{"formula": "Co(C10H8N2)(C2O4)", "sg": "C2", "xc": "r2SCAN+rVV10", "highest phonon frequency [cm-1]": 3179, "highest longitudinal phonon frequency at gamma [cm-1]": 3179, "mean phonon frequency [cm-1]": 1023, "Debye temperature of the mean phonon frequency [K]": 1963, "widest phonon gap [cm-1]": 1481, "zero point energy [meV/atom]": 190.3}
{"formula": "Sr3Fe2(SeO3)6", "sg": "R-3c", "xc": "r2SCAN+U", "highest phonon frequency [cm-1]": 866, "highest longitudinal phonon frequency at gamma [cm-1]": 866, "mean phonon frequency [cm-1]": 346, "Debye temperature of the mean phonon frequency [K]": 664, "widest phonon gap [cm-1]": 108, "zero point energy [meV/atom]": 64.3}
{"formula": "MoRh2Ba3O9", "sg": "P6_3/mmc", "xc": "DFT-r2SCAN", "highest phonon frequency [cm-1]": 777, "mean phonon frequency [cm-1]": 323, "Debye temperature of the mean phonon frequency [K]": 619, "widest phonon gap [cm-1]": 37, "zero point energy [meV/atom]": 60.1, "isochoric specific heat at 298 K [J/(g K)]": 0.346}
{"formula": "InBi3Ba4O12", "sg": "Im-3m", "xc": "DFT-r2SCAN", "remark": "has imaginary modes; may be too low, without LO-TO splitting", "highest phonon frequency [cm-1]": 640}
{"formula": "orthorhombic yttrium manganate", "xc": "r2SCAN+U", "highest phonon frequency [cm-1]": 668, "highest longitudinal phonon frequency at gamma [cm-1]": 668, "mean phonon frequency [cm-1]": 342, "Debye temperature of the mean phonon frequency [K]": 656, "widest phonon gap [cm-1]": 0, "zero point energy [meV/atom]": 63.6}
{"formula": "wurtzite-stannite CZGeS", "sg": "Pmn2_1", "experiment": "Cu2ZnGeS4 (I-42m): Debye temperature = 340 K (polycrystal, from elastic constants, from ultrasonic pulse-echo speeds of sound)", "xc": "DFT-r2SCAN", "highest phonon frequency [cm-1]": 400, "highest longitudinal phonon frequency at gamma [cm-1]": 397, "mean phonon frequency [cm-1]": 213, "Debye temperature of the mean phonon frequency [K]": 408, "widest phonon gap [cm-1]": 62, "zero point energy [meV/atom]": 39.5}
{"formula": "CaNbSbO6", "sg": "P-31c", "xc": "DFT-r2SCAN", "highest phonon frequency [cm-1]": 728, "highest longitudinal phonon frequency at gamma [cm-1]": 725, "mean phonon frequency [cm-1]": 372, "Debye temperature of the mean phonon frequency [K]": 714, "widest phonon gap [cm-1]": 52, "zero point energy [meV/atom]": 69.3}
{"formula": "CuAgBa4O6", "sg": "Cmcm", "xc": "DFT-r2SCAN", "highest phonon frequency [cm-1]": 610, "highest longitudinal phonon frequency at gamma [cm-1]": 610, "mean phonon frequency [cm-1]": 233, "Debye temperature of the mean phonon frequency [K]": 447, "widest phonon gap [cm-1]": 11, "zero point energy [meV/atom]": 43.4}
{"formula": "Sm2O3", "sg": "Ia-3", "experiment": "Sm2O3 (phase not stated): Debye temperature = 426 K", "xc": "DFT-r2SCAN", "highest phonon frequency [cm-1]": 582, "highest longitudinal phonon frequency at gamma [cm-1]": 582, "mean phonon frequency [cm-1]": 291, "Debye temperature of the mean phonon frequency [K]": 558, "widest phonon gap [cm-1]": 33, "zero point energy [meV/atom]": 54.1}
{"formula": "CsRbSnTeS2", "sg": "C2/m", "xc": "r2SCAN+rVV10", "highest phonon frequency [cm-1]": 395, "highest longitudinal phonon frequency at gamma [cm-1]": 395, "mean phonon frequency [cm-1]": 123, "Debye temperature of the mean phonon frequency [K]": 236, "widest phonon gap [cm-1]": 51, "zero point energy [meV/atom]": 22.9}
{"formula": "Ni4Fe5", "sg": "I4/mmm", "xc": "DFT-r2SCAN", "highest phonon frequency [cm-1]": 321, "mean phonon frequency [cm-1]": 204, "Debye temperature of the mean phonon frequency [K]": 391, "widest phonon gap [cm-1]": 0, "zero point energy [meV/atom]": 37.9, "isochoric specific heat at 298 K [J/(g K)]": 0.401}
{"formula": "zircon-type dysprosium orthovanadate", "xc": "DFT-r2SCAN", "highest phonon frequency [cm-1]": 974, "highest longitudinal phonon frequency at gamma [cm-1]": 970, "mean phonon frequency [cm-1]": 386, "Debye temperature of the mean phonon frequency [K]": 740, "widest phonon gap [cm-1]": 266, "zero point energy [meV/atom]": 71.7}
{"formula": "InSiTe3", "sg": "P-31m", "xc": "r2SCAN+rVV10", "highest phonon frequency [cm-1]": 489, "mean phonon frequency [cm-1]": 145, "Debye temperature of the mean phonon frequency [K]": 278, "widest phonon gap [cm-1]": 119, "zero point energy [meV/atom]": 26.9, "isochoric specific heat at 298 K [J/(g K)]": 0.223}
{"formula": "Nb16Ba3O23", "sg": "Cmmm", "xc": "DFT-r2SCAN", "remark": "may be too low, without LO-TO splitting", "highest phonon frequency [cm-1]": 645}
{"formula": "Pr3Sb5O12", "sg": "I-43m", "xc": "DFT-r2SCAN", "highest phonon frequency [cm-1]": 704, "highest longitudinal phonon frequency at gamma [cm-1]": 692, "mean phonon frequency [cm-1]": 297, "Debye temperature of the mean phonon frequency [K]": 570, "widest phonon gap [cm-1]": 23, "zero point energy [meV/atom]": 55.2}
{"formula": "CrSnO2", "sg": "P63/mmc", "xc": "r2SCAN+U", "remark": "may be too low, without LO-TO splitting", "highest phonon frequency [cm-1]": 597}